First-principles data

| formula | space group | experiment | method | remark | result |
|---|---|---|---|---|---|
| tetragonal Co$_2$NiPd | P4/mmm | - | r2SCAN | - | maximum local magnetic moment 2.10 μB; magnetic polarization J 1.23 T; absolute value of the spin polarization at E$_F$ 55 %; lowest energy among non-FM spin configurations, referenced to FM 125.8 meV per magnetic atom |
| Li2ZnMnF6 | R3 | - | r2SCAN | the magnetic order is undecided | maximum local magnetic moment 4.19 μB; magnetic polarization J 0.00 T; lowest energy among non-FM spin configurations, referenced to FM 0.0 meV per magnetic atom |
| CaV2O4 | P21/c | ordered moment 1.3 μB (low-temperature monoclinic distorted CaFe2O4 type, single crystal, for V, 4.2 K, zero-field 51V NMR) | r²SCAN+U | - | maximum local magnetic moment 1.50 μB; magnetic polarization J 0.00 T; lowest energy among non-FM spin configurations, referenced to FM -25 meV per magnetic atom |
| LiFeP2O7 | P1 | LiFeP2O7 (P21): ordered moment 4.6 μB (for Fe, at 1.5 K) | r²SCAN+U | the magnetic order is undecided | maximum local magnetic moment 3.47 μB; magnetic polarization J 0.37 T; lowest energy among non-FM spin configurations, referenced to FM -1 meV per magnetic atom |
| trigonal FeNi$_3$Al$_2$ | P$\bar{3}$m1 | - | r2SCAN | - | maximum local magnetic moment 3.07 μB; magnetic polarization J 0.00 T; absolute value of the spin polarization at E$_F$ 0.00 %; lowest energy among non-FM spin configurations, referenced to FM -42 meV per magnetic atom |
| orthorhombic Y$_{12}$FeCo$_4$Pb | Immm | - | r2SCAN | - | maximum local magnetic moment 2.63 μB; magnetic polarization J 0.00 T; absolute value of the spin polarization at E$_F$ 0.00 %; lowest energy among non-FM spin configurations, referenced to FM -4 meV per magnetic atom |
| CoSbF6 | P3 | - | r²SCAN+U+rVV10 | - | maximum local magnetic moment 2.66 μB; magnetic polarization J 0.00 T; lowest energy among non-FM spin configurations, referenced to FM -13 meV per magnetic atom |
| monoclinic HfV$_2$Co | P2$_1$/m | - | r2SCAN | - | maximum local magnetic moment 1.31 μB; magnetic polarization J 0.00 T; absolute value of the spin polarization at E$_F$ 0.00 % |
| tetragonal Cs$_2$MnI$_2$Cl$_4$ | I4/mmm | - | HSE06 | - | maximum local magnetic moment 3.59 μB; magnetic polarization J 0.11 T; lowest energy among non-FM spin configurations, referenced to FM 2 meV per magnetic atom |
| Ag4CoS3 | P-1 | - | r²SCAN+rVV10 | - | maximum local magnetic moment 2.21 μB; magnetic polarization J 0.00 T; lowest energy among non-FM spin configurations, referenced to FM -55 meV per magnetic atom |
| MgZnNiO3 | P3m1 | - | r2SCAN | the magnetic order is undecided | maximum local magnetic moment 1.64 μB; magnetic polarization J 0.00 T; lowest energy among non-FM spin configurations, referenced to FM 0.0 meV per magnetic atom |
| monoclinic LiMnF$_3$ | Cc | - | r²SCAN+U | - | maximum local magnetic moment 4.22 μB; magnetic polarization J 0.00 T; lowest energy among non-FM spin configurations, referenced to FM -13 meV per magnetic atom |